DFT results

yttrium cobalt oxide (Y2Co2O5) (space group P42/m) | optB88-vdW (remark: doubtful: it includes the strain energy of another functional's geometry) | formation energy -2.72 eV per atom
calcium copper scandium telluride (CaCuScTe3) (space group P21/m), holes | HSE06 with spin–orbit coupling | thermoelectric power at 900 K and a carrier density of 1e+18 cm⁻³ 216 uV/K | thermoelectric power at 900 K and a carrier density of 1e+19 cm⁻³ 395 uV/K | thermoelectric power at 900 K and a carrier density of 1e+20 cm⁻³ 221 uV/K | thermoelectric power at 900 K and a carrier density of 1e+21 cm⁻³ 67 uV/K
MnScN2 (space group I41/amd) | DFT (r2SCAN) | formation energy -1.34 eV per atom
lead plutonium oxide (PbPu2O6) (space group C2/m) | DFT (r2SCAN) | d_NN(Pu–O) 1.89 Å | d_NN(Pb–O) 2.53 Å
intermetallic VFe3Ir12 (space group P4/mmm) | DFT (r2SCAN) | formation energy -0.20 eV per atom
bismuth gallium telluride (BiGaTe) (space group Cm) | hybrid DFT (HSE06) | calculated band gap 0.59 eV
C14H15Cl2NS (space group P-1) | r2SCAN+rVV10 | hydrostatic pressure coefficient of the energy gap 14.5 meV/GPa | calculated ∂E_g/∂(ln V) -0.17 eV | calculated volume deformation potential of the minimum direct band gap -0.34 eV | inverse volume compressibility 11.4 GPa
PbTiO3 (space group C2/c), Ti vacancy, site 4e at 0 0.7 0.25 | r2SCAN with HSE06 band edges | number of unpaired electrons (q = +2) 0.00 | number of unpaired electrons (q = +1) 1 | number of unpaired electrons (q = 0) 2 | number of unpaired electrons (q = -1) 1 | number of unpaired electrons (q = -2) 0.00 | number of unpaired electrons (q = -4) 0.00
AcAgOS (space group P4/nmm) | DFT (r2SCAN) | modulus of rigidity 36.3 GPa | elastic modulus 93.7 GPa | Poisson's ratio 0.29 | volumetric mass density 7.91 g/cc | inverse volume compressibility 72.5 GPa | universal anisotropy index (5G_V/G_R + K_V/K_R − 6) 0.35
intermetallic YZn9Al2 (space group I41/amd) | DFT (r2SCAN) | R(450 nm) 73 % | R(550 nm) 71 % | R(633 nm) 72 % | R(650 nm) 71 %
Cs2AgVSe4 (space group Fddd) | r2SCAN+rVV10 | E(VB) − E(VB−1) 0.00 eV
tantalum tetratelluride (space group P4/mcc), shear strain of +1.12% between the [110] and [001] directions | DFT (r2SCAN) | min. optical phonon freq. at Γ (imag. as negative) 47.38 cm-1
Ba2SbH (space group P4/nmm) | PET-MAD-S 1.6 (machine-learned potential) | min. optical phonon freq. at Γ (imag. as negative) 46.07 cm-1
Rb6HBr3Cl2 (space group C2/m) | r2SCAN+rVV10 | distance to the convex hull 15 meV per atom | cohesive energy per atom 2.98 eV per atom | volumetric mass density 3.14 g/cc
scandium iron boride (ScFe2B6) (space group Immm) | DFT (r2SCAN) | formation energy -0.41 eV per atom
Sb4Te2S (space group R-3m) | PET-OMat-S+D3(BJ) (machine-learned potential) (remark: doubtful: it relaxed to a cell whose proportions differ from the given one's by over 8%) | min. optical phonon freq. at Γ (imag. as negative) 32.57 cm-1
sodium beryllium boride (NaBeB4) (space group Cmcm), (110) facet | r2SCAN+rVV10 | surface energy per unit area 1.05 J/m2
cesium silver zinc selenide (CsAgZnSe2) (space group Cmme) | DFT (PBEsol) | m_e* 0.25 mₑ
intermetallic CuIn (space group Cmcm) | DFT (r2SCAN) | absorption cross section per particle volume (C_abs/V) for a small sphere immersed in water, 400 to 700 nm 11 μm²/μm³ | absorption cross section per particle volume (C_abs/V) for a small sphere immersed in water, 700 to 1350 nm 2.3 μm²/μm³
Ti4SnS10 (space group C2/m) | rev-vdW-DF2 | formation energy -1.25 eV per atom
C18H4F4N4S4 (space group P-1), at 1.5 GPa | r2SCAN+D3(BJ) | atomic volume 11.0 Å3/atom [lab value: C18H4F4N4S4 (P-1) at ambient pressure: volume = 12.15 Å³/atom (93 K, diffraction)]
tungsten zirconium telluride (WZrTe4) (space group R3m) | HSEsol | calculated band gap 0.00 eV
intermetallic Sc3Ga3Al (space group C2/m) | DFT (r2SCAN) | bulk modulus K 87 GPa
sodium silver zinc fluoride (NaAgZnF4) (space group Imma) | DFT (r2SCAN) | distance to the convex hull 48 meV per atom | cohesive energy per atom 3.54 eV per atom | volumetric mass density 4.57 g/cc